Computed values

We ran AK13 on Mg3Be3NiO8 (C2/m) and found that its ⟨ε∞⟩ is 3.828 and its long-wavelength refractive index n∞ averaged over polarisation directions is 1.956.
We ran DFT (LDA) on orthorhombic ordered BeTe₀.₅Se₀.₅ (Cmmm) and found that its ⟨ε∞⟩ is 6.591 and its long-wavelength refractive index n∞ averaged over polarisation directions is 2.567.
When tetragonal Al₃CuAs₂Se₂ (P4̄m2) is calculated with DFT-PBEsol (remark: doubtful), the ⟨ε∞⟩ is 8.994, the average lattice thermal conductivity at 300 K is 10.84 W m-1 K-1, the κ_lat ⊥ c at 300 K is 12.93 W m-1 K-1, the lattice thermal conductivity κL along c at 300 K is 6.657 W m-1 K-1, the mean phonon thermal conductivity κph at 300 K, excluding phonon-isotope scattering is 11.01 W m-1 K-1 and the long-wavelength refractive index n∞ averaged over polarisation directions is 2.999.
We ran AM05 on trigonal Mg₂SiO₄ (magnesium orthosilicate) (P3̄m1) ((0001) biaxial strain, ε∥ = +3%, ε⊥ = 0) and found that its ⟨ε∞⟩ is 2.800, its long-wavelength refractive index n∞ averaged over polarisation directions is 1.673 and its birefringence (ne − no) is 0.017. As measured, unstrained Mg2SiO4 (forsterite, Pnma) has a size of the birefringence of 0.035 (at 589 nm). As measured, unstrained Mg2SiO4 (olivine) has a refractive index of 1.65 (at 589 nm, mean index).
When tetragonal AlCa₃O₄F (I4/mcm) is calculated with AK13, the ⟨ε∞⟩ is 3.134, the long-wavelength refractive index n∞ averaged over polarisation directions is 1.770 and the birefringence (ne − no) is -0.005.
When monoclinic SnCaF₆ (C2/m) is calculated with DFT-r2SCAN, the ⟨ε∞⟩ is 1.837 and the long-wavelength refractive index n∞ averaged over polarisation directions is 1.355.
We ran r²SCAN+D4 on monoclinic Zn₂MgRbKSe₄ (Cm) and found that its ⟨ε∞⟩ is 4.717 and its long-wavelength refractive index n∞ averaged over polarisation directions is 2.172.
We ran DFT-PBEsol on tetragonal RbK₅OTe₂ (I4mm) and found that its ⟨ε∞⟩ is 4.330 and its long-wavelength refractive index n∞ averaged over polarisation directions is 2.081.
We ran r²SCAN+D3(BJ)-ATM on tetragonal ZnLiRbSe₂ (I4̄m2) and found that its ⟨ε∞⟩ is 4.650, its long-wavelength refractive index n∞ averaged over polarisation directions is 2.156 and its birefringence (ne − no) is -0.166.
When trigonal YLiSTe (P3m1) is calculated with DFT-PBEsol, the ⟨ε∞⟩ is 6.457, the long-wavelength refractive index n∞ averaged over polarisation directions is 2.541 and the birefringence (ne − no) is -0.482.
When triclinic ordered ZrTa₂.₅Nb₀.₅O₆ (P1) is calculated with r²SCAN+D3(BJ)-ATM, the ⟨ε∞⟩ is 6.233 and the long-wavelength refractive index n∞ averaged over polarisation directions is 2.497.
When RbYSnBr6 (P312) (on the lattice of RbScSnBr6) is calculated with DFT-PBEsol, the ⟨ε∞⟩ is 3.544, the long-wavelength refractive index n∞ averaged over polarisation directions is 1.883 and the birefringence (ne − no) is -0.200.
We ran AK13 on hexagonal YCsTe₂ (P6₃/mmc) and found that its ⟨ε∞⟩ is 5.109 and its long-wavelength refractive index n∞ averaged over polarisation directions is 2.260.
When monoclinic In₃Sc₂YS₆ (C2/m) is calculated with DFT-PBEsol (remark: doubtful), the ⟨ε∞⟩ is 10.69 and the long-wavelength refractive index n∞ averaged over polarisation directions is 3.270.
We ran r²SCAN+D3(BJ)-ATM on palmierite-type strontium orthovanadate and found that its ⟨ε∞⟩ is 3.612, its long-wavelength refractive index n∞ averaged over polarisation directions is 1.901 and its birefringence (ne − no) is 0.012.
We ran DFT-PBEsol on zinc-blende BeSe (F-43m) and found that its ⟨ε∞⟩ is 6.120, its long-wavelength refractive index n∞ averaged over polarisation directions is 2.474 and its birefringence (ne − no) is 0.000. When it is measured, the electronic permittivity is 6.1.